Simulation summary

Q: What does LDA+SOC give for β-tin (external pressure of 1.5 GPa)?
A: The density of states within about 0.2 eV of the Fermi level is 0.452 states/eV per atom and the mean Fermi velocity is 12.69 10⁵ m/s.

Q: What does hybrid DFT (HSE06) give for MgCd2PI3 (space group Pm)?
A: The calculated band gap is 2.44 eV.

Task: estimate the DFT (r2SCAN) result for Li<sub>4</sub>NbCo<sub>3</sub>O<sub>8</sub> (space group R-3m) (remark: doubtful: it includes the strain energy of another functional's geometry).
Answer: energy of formation -2.02 eV/atom

Q: What does hybrid DFT (HSE06) give for KNa<sub>2</sub>AsO<sub>4</sub> (space group I-42m)?
A: The calculated band gap is 5.48 eV.

Q: What does PET-OMAD-S (machine-learned potential) give for β-sodium azide ((0001) in-plane biaxial strain of -0.8%)?
A: The volume is 14.5 Å³/atom.

Q: What does WC give for Zr<sub>2</sub>RuC (space group P6<sub>3</sub>/mmc)?
A: The density of states within about 0.2 eV of the Fermi level is 0.678 states/eV per atom.

Q: What does r2SCAN+rVV10 give for PbSnSeS (space group Pmn2<sub>1</sub>)?
A: The energy above competing phases is 33 meV/atom.

Q: What does DFT (r2SCAN) give for Nb<sub>2</sub>TaC<sub>3</sub> (space group P-3m1)?
A: The elastic constant C33 is 561.5 GPa, the elastic constant C44 is 248.4 GPa, the Drude plasma energy (mean over directions) is 7.117 eV, the Drude plasma energy (in the basal plane) is 7.173 eV, the Drude plasma energy (along c) is 7.005 eV and the resistivity times mean free path, ρλ (mean over directions) is 8.174 10⁻¹⁶ Ω m².

Task: estimate the DFT-PBEsol result for B3 beryllium sulphide (external pressure of 3 GPa).
Answer: elastic constant C44 86.75 GPa, Poisson's ratio (Hill average) 0.240, longitudinal speed of sound in a polycrystal 8.977 km/s, transverse speed of sound in a polycrystal 5.251 km/s and elastic Debye temperature 723.8 K

Q: What does PBE0@PBE give for an isolated sheet of 2H-tungsten telluride (2 ML)?
A: The calculated smallest direct gap is 2.229 eV.

Task: estimate the DFT (r2SCAN) result for Li<sub>3</sub>MnCuAs<sub>2</sub> (space group Pmm2).
Answer: largest atomic moment 4.01 μB, magnetisation 0.00 T and lead of parallel spins over the best other order -163 meV per magnetic atom

Q: What does hybrid DFT (HSE06) give for RaBaPb (space group Pnma)?
A: The calculated least direct gap is 0.22 eV, the density is 6.62 g/cm³ and the energy above competing phases is 20 meV/atom.

Q: What does SevenNet-0 (machine-learned potential) give for A15 Ta<sub>3</sub>Au (space group Pm-3n) ((110) in-plane biaxial strain of +1.5%)?
A: The volume is 18.2 Å³/atom.
In the lab, unstrained Ta3Au (Pm-3n) shows a volume of 17.78 Å³/atom (diffraction).

Q: What does DFT-PBEsol give for Cu2In2S3Se (space group C2)?
A: The lattice constant a is 12.47 Å, the lattice constant b is 5.552 Å, the lattice constant c is 5.547 Å, the density is 5.128 g/cm³, the mean distance to the nearest neighbour is 2.345 Å and the β of the conventional cell is 116.3 °.

Task: estimate the hybrid DFT (HSE06) result for Cs<sub>2</sub>AuSF (space group Cmcm).
Answer: calculated least direct gap 2.60 eV, density 4.88 g/cm³ and energy above competing phases 23 meV/atom

Q: What does DFT-PBEsol give for UO2Cl (space group Cmcm) (remark: the magnetic order is undecided)?
A: The largest atomic moment is 0.85 μB, the magnetisation is 0.00 T and the lead of parallel spins over the best other order is -3 meV per magnetic atom.

Q: What does DFT (r2SCAN) give for Ba<sub>5</sub>IrPbGe (space group Fmmm)?
A: The density is 6.27 g/cm³, the energy above competing phases is 0 meV/atom, the cohesive energy is 3.56 eV/atom and the states at Fermi level is 0.13 per eV per atom.

Q: What does optB88-vdW give for LiPd<sub>2</sub>Ge (space group Fm-3m) (in the LiPd<sub>2</sub>Sn lattice)?
A: The calculated band gap is 0.00 eV.
When unstrained LiPd2Ge (Fm-3m) is measured, the band gap is 0 eV (a metal, no gap).

Task: estimate the DFT-PBEsol result for C15 LuNi<sub>2</sub>.
Answer: density 11.49 g/cm³, mean distance to the nearest neighbour 2.604 Å, lattice constant a 6.965 Å and mean distance from the Lu site to its 16 nearest neighbours 2.920 Å
In the lab, it shows a = 7.085 Å (C15 Cu2Mg type).

Task: estimate the hybrid DFT (HSE06) result for KNbB<sub>2</sub>O<sub>6</sub> (space group Cm).
Answer: calculated least direct gap 5.41 eV

Task: estimate the r2SCAN+U result for La<sub>2</sub>MnAlO<sub>6</sub> (space group C2/m).
Answer: density 6.53 g/cm³

Task: estimate the DFT-PBEsol result for HfZr<sub>2</sub>N<sub>3</sub> (space group I4/mmm).
Answer: phonon-limited resistivity at 300 K 13.2 μΩ cm

Task: estimate the PET-OMat-S+D3(BJ) (machine-learned potential) result for Al<sub>4</sub>AsP<sub>3</sub> (space group P-43m).
Answer: energy of formation -0.53 eV/atom

Task: estimate the r2SCAN+rVV10 result for AcGeSb (space group Cmcm).
Answer: density 7.95 g/cm³, energy above competing phases 105 meV/atom, cohesive energy 4.46 eV/atom and states at Fermi level 0.27 per eV per atom

Task: estimate the r2SCAN+rVV10 result for Tl<sub>2</sub>TiO<sub>3</sub> (space group Pnma).
Answer: volume 18.6 Å³/atom

Task: estimate the DFT-PBEsol result for LaPS4 (space group I-4) (remark: without LO-TO splitting).
Answer: top optical phonon 544 cm-1

Q: What does PET-MAD-S 1.6+D3(BJ) (machine-learned potential) give for chalcopyrite CdGeP2 (space group I-42d) (-0.75% uniaxial strain along [100])?
A: The volume is 22.1 Å³/atom.
In the lab, unstrained CdGeP2 (I-42d) shows a volume of 22.15 Å³/atom (diffraction).

Task: estimate the DFT-PBEsol result for RuCu2Al (space group P-3m1).
Answer: density 8.312 g/cm³, mean distance to the nearest neighbour 2.575 Å, lattice constant a 2.652 Å, lattice constant c 8.368 Å and mean distance from the Ru site to its 12 nearest neighbours 2.639 Å

Q: What does r2SCAN+rVV10 give for germanium monoselenide (GeSe) (space group P6<sub>3</sub>mc)?
A: The calculated band gap is 1.37 eV.
As measured, GeSe (Pnma) has a band gap of 1.2 eV (optical).

Task: estimate the DFT (r2SCAN) result for LiTh2AlSi2 (space group P-6m2).
Answer: volume 21.4 Å³/atom

Task: estimate the rev-vdW-DF2 result for Zr<sub>2</sub>BBr<sub>2</sub> (space group P-3m1).
Answer: density 5.59 g/cm³ and states at Fermi level 0.26 per eV per atom

Q: What does DFT (r2SCAN) give for gadolinium oxyhydroxide (GdO(OH)) (space group P2<sub>1</sub>/m)?
A: The density is 6.81 g/cm³, the energy above competing phases is -27 meV/atom and the cohesive energy is 5.79 eV/atom.